Simulation summary

We ran rev-vdW-DF2 on YScZr (space group P3m1) and found that its average volume per atom is 25.7 Å³ per atom.
We ran PET-MAD-S 1.6 (machine-learned potential) on Mo$_2$Al$_3$ (space group P4/m, no. 83) and found that its average volume per atom is 15.1 Å³ per atom.
We ran r2SCAN+rVV10 on MgP$_2$ (space group Pna2$_1$, no. 33) and found that its average volume per atom is 22.9 Å³ per atom.
We ran DFT (PBEsol) on K$_2$HgSiSe$_4$ (space group I-42m, no. 121) and found that its average volume per atom is 26.6 Å³ per atom.
When CoNi$_3$Cu$_4$ (space group P4mm, no. 99) is calculated with DFT (r2SCAN), the average volume per atom is 11.0 Å³ per atom.
We ran DFT (r2SCAN) on Ta10Nb3 (space group P-1) and found that its average volume per atom is 18.0 Å³ per atom.
We ran DFT (r2SCAN) on Ba$_6$Bi$_6$O$_{17}$ (space group Immm, no. 71) and found that its average volume per atom is 17.3 Å³ per atom.
We ran PET-OMAD-S (machine-learned potential) on CdLi$_4$As$_2$ (space group R-3m, no. 166) and found that its average volume per atom is 16.7 Å³ per atom.
We ran DFT (r2SCAN) on Sc$_2$As (space group P4/nmm, no. 129) and found that its average volume per atom is 19.9 Å³ per atom.
When tetragonal BaWO$_4$ is calculated with DFT (PBEsol), the average volume per atom is 16.4 Å³ per atom.
When CsRbLi$_4$Cl$_6$ (space group C2/m, no. 12) is calculated with DFT (r2SCAN), the average volume per atom is 23.8 Å³ per atom.
We ran rev-vdW-DF2 on 4Hc-TaSe$_2$ and found that its average volume per atom is 21.9 Å³ per atom. When TaSe2 (P63mc) is measured, the volume is 21.75 Å³/atom (diffraction).